## EuCu₅ [P6/mmm]
DFT-r2SCAN results
electrons per atom (filled shells, Eu 5d): 2.1
band centre from the Fermi level (filled shells, Eu 5d): -3.21 eV
electrons per atom (filled shells, Eu 4f): 6.8
band centre from the Fermi level (filled shells, Eu 4f): -0.34 eV
electrons per atom (filled shells, Cu 3d): 9.8
band centre from the Fermi level (filled shells, Cu 3d): -3.17 eV

## bixbyite yttria, N–N defect pair (N_O–N_O)
DFT-HSE06 results
remark: N_O–N_O(+4) may not be converged; the host may rearrange around N_O–N_O(+4)
net spin moment (charge +4): 0 μB

## gamma-tungsten(VI) oxide, at T = 600 K
DFT-r2SCAN results
median free path (heat carriers): 5.4 nm
median speed (heat carriers): 2.8 km/s
median lifetime (heat carriers): 1.7 ps

## C20H16F8I4O4 [P-1]
r2SCAN+rVV10 results
volume: 12.2 Å³ per atom

## Co₄Rh [I4/m]
DFT-r2SCAN results
unscreened plasma energy of free electrons: 6.64 eV
plasmonic quality −ε1/ε2 at 633 nm: 0.31
sunlight absorbed by an opaque piece: 30 %
daylight through a 10 nm film: 18 %
width of hyperbolic range: 0.00 eV
mean interband ε2 from 800 to 2500 nm: 34

## TiTaMn₄ [P6₃mc]
DFT-r2SCAN results
remark: the magnetic order is undecided
magnetisation: 0.35 T
size of the spin polarisation at Fermi level: 24 %

## rhombohedral antimony(III) telluride, uniaxial [11̄00] strain of +0.8%
r2SCAN+rVV10 results
volume: 33.0 Å³ per atom
measured: unstrained Sb2Te3 (R-3m): volume = 31.24 Å³/atom (diffraction)

## Y5Se6 [C2/m]
r2SCAN+rVV10 results
reflectance (450 nm): 13 %
reflectance (550 nm): 5 %
reflectance (633 nm): 19 %
reflectance (650 nm): 28 %

## Ba4Al2Ge2AsP [Pm]
DFT (LDA) results
remark: doubtful: it includes the strain energy of another functional's geometry
formation energy: -0.69 eV per atom

## LiScSn₂O₆ [R3]
DFT-PBEsol results
remark: without LO-TO splitting
highest zone-center phonon: 671 cm⁻¹

## wurtz-kesterite copper zinc silicon sulfide, F atom occupying a S lattice site, Wyckoff site 2a, x = 0.62, y = 0.14, z = 0.99
DFT-HSE06 results
transition level above valence band (+1/-1): 1.97 eV
transition level below conduction band (+1/-1): 1.08 eV

## La2Mg4NiAg [Amm2]
DFT-r2SCAN results
elastic constant (C44): 24.4 GPa
elastic constant (C55): 28.5 GPa
elastic constant (C66): 45.1 GPa

## Mg₅NiPd₆ [Immm]
DFT-r2SCAN results
electrons per atom (filled shells, Ni 3d): 8.9
band centre from the Fermi level (filled shells, Ni 3d): -1.32 eV
electrons per atom (filled shells, Pd 4d): 9.6
band centre from the Fermi level (filled shells, Pd 4d): -3.28 eV

## Sc₆Co₂Pd [Immm]
DFT-r2SCAN results
magnetic moment: 0.00 μB per atom

## In₂USnBr₈ [P1̄]
r2SCAN+U results
magnetisation: 0.050 T

## La5Au3Al17 [I4mm]
DFT-r2SCAN results
absorption of a small sphere in water (400 to 700 nm): 13 μm²/μm³
absorption of a small sphere in water (700 to 1350 nm): 4.4 μm²/μm³